formula & space group & case & method & remark & result & expt. \\
\hline
triclinic Cs₂HgBe₂I₆ & P-1, No. 2 & - & r2SCAN+rVV10 & - & Be quadrupolar coupling magnitude 0.338 MHz; maximum beryllium nuclear quadrupole resonance (NQR) frequency 0.186 MHz & - \\
trigonal InV₂Cl₆ & P-31m, No. 162 & - & r2SCAN+U+rVV10 & - & net spin moment 0.56 μB/atom & - \\
F-43m CdS(110) on I-42d CuGaS2(110) & - & - & r2SCAN+rVV10 with HSE06 band edges & - & valence-band offset (CdS minus CuGaS₂) -0.88 eV; conduction-band offset (CdS minus CuGaS₂) -0.96 eV & - \\
Sr2Au4ZnSn3 & P-4m2 & - & r²SCAN & - & unscreened intraband plasma energy 4.94 eV; minimum Drude plasma frequency over polarization directions 4.62 eV; lowest plasmon energy 11.38 eV; LSPR quality factor −ε′/ε″ (λ = 633 nm) 0.17; percentage of solar radiation absorbed by an opaque slab 37 %; fraction of daylight transmitted by a 10-nm-thick film 25 % & - \\
cubic Cs₄NaCd₃F₁₂ & Im-3m, No. 229 & - & r²SCAN & - & site-resolved magnetic moment (Cd) 0.08 Bohr magnetons & - \\
monoclinic ordered MgScMo₀.₅W₀.₅O₄ & C2/m, No. 12 & - & HISS & not the ground state; doubtful: a reported test of magnetic order or of stability may not show what is said of it & net spin moment 0.00 μB/atom & - \\
V5Ga2C3 & R-3m & (01-12) surface & r²SCAN & - & surface energy γ 2.05 J/m² & - \\
cubic lithium hexahydridoplatinate(IV) (Li₂PtH₆) & Fm-3m, No. 225 & - & r²SCAN & - & cell length a 6.691 Å; mass density 4.768 g cm⁻³; mean NN distance 1.793 Å; shortest Li–X distance (X in the first shell) 2.366 Å; maximum first-shell Li–neighbour separation r_max 2.366 Å & a = 6.768 Å (295 K, powder X-ray diffraction) \\
monoclinic Ge(TeO₃)₂ & P2₁/c, No. 14 & - & r2SCANh & without LO-TO splitting & highest-frequency Γ mode without LO–TO splitting 820 cm-1 & - \\
orthorhombic AgHg₂BS₄ & Pmn2₁, No. 31 & p-type conduction & r2SCAN+SOC & The undoped crystal's own electrons and holes change the coefficient by 10 μV/K or more up to 10¹⁸ per cm³ at 900 K, and the second set's often at heavier doping and lower temperature too. Those values hang on the gap, and on giving electrons and holes the same relaxation time. r2SCAN usually makes a gap too narrow. HSE06 gives these bands a gap of 1.63 eV & Seebeck coefficient at 900 K and a carrier concentration of 1e+18 cm⁻³ 514 μV/K; Seebeck coefficient at 900 K and a carrier concentration of 1e+19 cm⁻³ 546 μV/K; Seebeck coefficient at 900 K and a carrier concentration of 1e+20 cm⁻³ 353 μV/K; Seebeck coefficient at 900 K and a carrier concentration of 1e+21 cm⁻³ 172 μV/K & - \\
LiInSi₂O₆ pyroxene & - & electrons as charge carriers & r2SCAN+SOC & - & Seebeck coefficient at 900 K and a carrier concentration of 1e+18 cm⁻³ -541 μV/K; Seebeck coefficient at 900 K and a carrier concentration of 1e+19 cm⁻³ -344 μV/K; Seebeck coefficient at 900 K and a carrier concentration of 1e+20 cm⁻³ -161 μV/K & - \\
Bi₂Rh₂O₇ pyrochlore & - & - & r²SCAN & - & bare plasma frequency ωpl 2.26 eV; r.m.s. Fermi speed 2.28 ×10⁵ m/s; electrical resistivity times electron MFP 23.5 ×10⁻¹⁶ Ω m²; transport spin polarization 4 % & - \\
tetragonal NiAuZn₂ & I4/mmm, No. 139 & - & r²SCAN & - & bare plasma frequency ωpl 7.28 eV; r.m.s. Fermi speed 9.42 ×10⁵ m/s; electrical resistivity times electron MFP 9.64 ×10⁻¹⁶ Ω m²; ħω_p,min 6.28 eV; max. plasma freq. 8.94 eV; electrical resistivity times electron mean free path (ρ·λ) for transport along the best axis 6.60 ×10⁻¹⁶ Ω m² & - \\
TiPtGe(100) on monoclinic Ga₂O₃(100) & - & - & r2SCAN+rVV10 with HSE06 band edges & - & valence-band offset (TiPtGe minus Ga₂O₃) 3.47 eV; conduction-band offset (TiPtGe minus Ga₂O₃) 0.802 eV & - \\
monoclinic Be₈Si₈Sb₁₅N & C2, No. 5 & - & HSEsol & - & formation enthalpy 0.03 eV atom⁻¹ & - \\
monoclinic ScTaFeGe₂ & C2/m, No. 12 & - & r²SCAN & - & mean atomic volume 15.7 Å³ per atom & - \\
amorphous Si3N4 & - & Sc on Si's site, mean over sites, Fermi level at the valence band's top, against hcp Sc and Si & r²SCAN & the same calculation in HSE06 failed its lab check in oxides; a learned potential made the glass & formation energy of the defect with charge 0 0.44 eV; formation energy of the defect with charge -1 0.70 eV & - \\
trigonal PdCu₂Te₆ & P-31m, No. 162 & - & SevenNet-0 (machine-learned potential) & - & elastic modulus C11 9.85 GPa; elastic modulus C12 132.3 GPa; elastic modulus C13 55.49 GPa; elastic modulus C33 80.82 GPa; elastic modulus C44 -89.34 GPa & - \\
La2Cu7Al12 & P-3 & - & r²SCAN & - & resistivity–mean free path product along the worst axis 26.8 ×10⁻¹⁶ Ω m² & - \\
orthorhombic ordered CaGa₀.₅Al₁.₅ & Pmm2, No. 25 & - & r²SCAN & - & elastic tensor component C44 56.9 GPa; elastic tensor component C55 43.4 GPa; elastic tensor component C66 43.7 GPa & - \\
orthorhombic copper(II) metasilicate (CuSiO₃) & Pmma, No. 51 & -0.5% biaxial strain in the (001) plane & PBEsol+DMFT & not the ground state & largest persistent d-electron local moment in the paramagnet 0.855 Bohr magnetons; instantaneous d-shell moment (maximum over sites) 0.936 Bohr magnetons & - \\
Ge3SiO8 & P3221 & - & r²SCAN & - & √⟨u²⟩ per Cartesian component for Ge at 0 K 0.037 Å; √⟨u²⟩ per Cartesian component for Si at 0 K 0.043 Å; √⟨u²⟩ per Cartesian component for O at 0 K 0.061 Å & - \\
monoclinic Ba₆ZnGa₃ & P2₁/m, No. 11 & - & r²SCAN & - & ⟨V_Bader⟩(Ba) 33.7 Å³; ⟨V_Bader⟩(Zn) 42.2 Å³; ⟨V_Bader⟩(Ga) 41.3 Å³ & - \\
HfCr2 & Fd-3m & - & r²SCAN & - & absorptive part of the interband relative permittivity at 3 eV 18; absorptive part of the interband relative permittivity at 5 eV 8.7 & - \\
orthorhombic Rb₃Au₇(010) & Cmmm, No. 65 & top layer half a plane of Au, then Rb & r²SCAN & - & outward shift δz of outer Au atoms with respect to mid-slab -0.10 Å & - \\
YMn2Al10 & Cmcm & - & r²SCAN & - & EFG tensor eigenvalue Vzz for Y 0.71 ×10²¹ V/m²; asymmetry parameter η of the Y EFG tensor 0.69; EFG tensor eigenvalue Vzz for Mn -1.14 ×10²¹ V/m²; asymmetry parameter η of the Mn EFG tensor 0.78; Mn quadrupolar coupling magnitude 9.11 MHz; maximum manganese nuclear quadrupole resonance (NQR) frequency 2.50 MHz & - \\
A15 Mo3Ge & Pm-3n & (310) surface & GGA-PBEsol & - & surface energy γ 2.81 J/m² & - \\
trigonal Rb₂Pu(PO₄)₂ & P-3, No. 147 & - & r2SCAN+U & - & distance to the convex hull 0.0 meV per atom; mass density 4.20 g cm⁻³ & - \\
AlB2-type YSi₂(11-20) on BaO₂H₂(001) & - & - & r2SCAN+rVV10 with HSE06 band edges & this method failed a lab check: a barrier's change between two metals on one substrate & electron barrier height 2.55 eV; hole barrier height 3.93 eV & - \\
Ia-3 In2O3(110) on Cmcm CaPtO3(110) & - & - & r2SCAN+rVV10 & - & interfacial work of separation 2.12 J/m²; shortest nearest-neighbour distance across the interface 2.05 Å; interface dipole -0.56 eV & - \\
orthorhombic Fe₂Pd₃Pt & Cmmm, No. 65 & - & r²SCAN & - & bulk modulus B 193 GPa & - \\
hexagonal ordered Cs₀.₅Rb₂K₀.₅Sb & P-6m2, No. 187 & - & r2SCAN+rVV10 & - & K quadrupolar coupling magnitude 5.00 MHz; maximum potassium nuclear quadrupole resonance (NQR) frequency 2.50 MHz & - \\